Crystal	Symmetry	Functional	Volume [Å^3/atom]	experiment
CaAl2O4	P2/m, No. 10	DFT-r2SCAN	10.8	CaAl2O4 (P21/c): volume = 12.76 Å³/atom (diffraction)